With VASP (HSE06 on PBE+U geometries), we obtain for Ga17In19N36:Sr (10 nm thick) a trap level above the valence band edge of 0.8015 eV, a log10 of the Shockley–Read–Hall lifetime of -9.50 s and a log₁₀ η_IQE (J = 10 A/cm²) of -2.43 %.

With HSE06, we obtain for fluorite CdF2 (space group Fm-3m) (+1.5% biaxial strain in the (001) plane) a calculated minimum direct band gap of 5.702 eV. Experimentally, unstrained CdF2 (Fm-3m) has a smallest direct gap of 8.7 eV.

Calculations on a sheet of ordered In0.5Ga0.5S (bilayer, 0° twist, S atop S) with PET-OMat-S+D3(BJ) (machine-learned potential) yield an interlayer binding energy of the bilayer of 0.186 J m-2.

Calculations on Ti2O3F (space group P4/mmm) with PBEsol yield a logarithmic average phonon frequency ω_log of 39.3 meV and a λ⟨ω²⟩ of 662 meV².